Formula  Space group  Functional  Result  experiment
Hf1 Mg1 O3  R3c  first-order quasi-harmonic phonons in HSE06 (with r²SCAN's k-mesh correction)  Reuss bulk modulus at 300 K by HSE06 166.5 GPa; mean linear thermal expansion from 300 to 1000 K by HSE06 9.06 10⁻⁶/K; mean linear thermal expansion at 300 K by HSE06 7.5 10⁻⁶/K; mean Grüneisen parameter at 300 K by HSE06 1.37; heat capacity at constant pressure at 300 K by HSE06 96.0 J/(mol K); thermal pressure coefficient at 300 K by HSE06 3.78 MPa/K  -
rutile MgF<sub>2</sub>  -  first-order quasi-harmonic phonons in HSE06 (with r²SCAN's k-mesh correction)  Reuss bulk modulus at 300 K by HSE06 94.0 GPa; mean linear thermal expansion from 300 to 1000 K by HSE06 13.3 10⁻⁶/K; mean linear thermal expansion at 300 K by HSE06 11.0 10⁻⁶/K; mean Grüneisen parameter at 300 K by HSE06 1.04; heat capacity at constant pressure at 300 K by HSE06 61.8 J/(mol K); thermal pressure coefficient at 300 K by HSE06 3.17 MPa/K  bulk modulus 101.9 GPa (298 K, ultrasonic pulse superposition), linear thermal expansion coefficient 11 10⁻⁶/K (295 K, compiled room-temperature measurements), Grüneisen parameter 1.211 (rutile, 293 K, using Hill average bulk modulus, pulse ultrasonic), heat capacity 61.6 J/(mol K) (298 K)
Al2 Ge1 N4 Zn1  I-42m  first-order quasi-harmonic phonons in HSE06 (with r²SCAN's k-mesh correction)  Reuss bulk modulus at 300 K by HSE06 195.5 GPa; mean linear thermal expansion from 300 to 1000 K by HSE06 5.1 10⁻⁶/K; mean linear thermal expansion at 300 K by HSE06 3.5 10⁻⁶/K; mean Grüneisen parameter at 300 K by HSE06 0.82; heat capacity at constant pressure at 300 K by HSE06 130.4 J/(mol K); thermal pressure coefficient at 300 K by HSE06 2.04 MPa/K  -
Cu1 In1 Se4 Sn1  I-4  first-order quasi-harmonic phonons in HSE06 (with r²SCAN's k-mesh correction)  Reuss bulk modulus at 300 K by HSE06 28.2 GPa; mean linear thermal expansion from 300 to 1000 K by HSE06 11.8 10⁻⁶/K; mean linear thermal expansion at 300 K by HSE06 11.4 10⁻⁶/K; mean Grüneisen parameter at 300 K by HSE06 0.69; heat capacity at constant pressure at 300 K by HSE06 168.7 J/(mol K); thermal pressure coefficient at 300 K by HSE06 1.00 MPa/K  -
Al1 Sb1  -  first-order quasi-harmonic phonons in HSE06 (with r²SCAN's k-mesh correction)  Reuss bulk modulus at 300 K by HSE06 55.2 GPa; mean linear thermal expansion from 300 to 1000 K by HSE06 4.9 10⁻⁶/K; mean linear thermal expansion at 300 K by HSE06 4.2 10⁻⁶/K; mean Grüneisen parameter at 300 K by HSE06 0.55; heat capacity at constant pressure at 300 K by HSE06 45.4 J/(mol K); thermal pressure coefficient at 300 K by HSE06 0.71 MPa/K  bulk modulus 58 GPa (zincblende), linear thermal expansion coefficient 4 10⁻⁶/K (zincblende, 300 K), Grüneisen parameter 0.6 (high-temperature value, thermal expansion), heat capacity 11.07 cal/(mol K) (298 K)
YbBr2  Pnnm  first-order quasi-harmonic phonons in HSE06 (with r²SCAN's k-mesh correction)  Reuss bulk modulus at 300 K by HSE06 16.0 GPa; mean linear thermal expansion at 300 K by HSE06 23.3 10⁻⁶/K; mean Grüneisen parameter at 300 K by HSE06 1.03; heat capacity at constant pressure at 300 K by HSE06 75.3 J/(mol K); thermal pressure coefficient at 300 K by HSE06 1.21 MPa/K; volume at 300 K with vibrations by HSE06 35.39 Å³ per atom  volume 33.46 Å³/atom (diffraction)
alpha-PbO2-type ZnF<sub>2</sub>  -  first-order quasi-harmonic phonons in HSE06 (with r²SCAN's k-mesh correction)  Reuss bulk modulus at 300 K by HSE06 97.7 GPa; mean linear thermal expansion from 300 to 1000 K by HSE06 13.0 10⁻⁶/K; mean linear thermal expansion at 300 K by HSE06 11.5 10⁻⁶/K; mean Grüneisen parameter at 300 K by HSE06 1.11; heat capacity at constant pressure at 300 K by HSE06 66.0 J/(mol K); thermal pressure coefficient at 300 K by HSE06 3.43 MPa/K  ZnF2 (P42/mnm): linear thermal expansion coefficient 9.8 10⁻⁶/K, Grüneisen parameter 0.97, heat capacity 65.65 J/(mol K) (298.15 K); ZnF2 (rutile, P42/mnm): bulk modulus 109.57 GPa (298 K, isothermal, Hill average of single-crystal constants, ultrasonic pulse)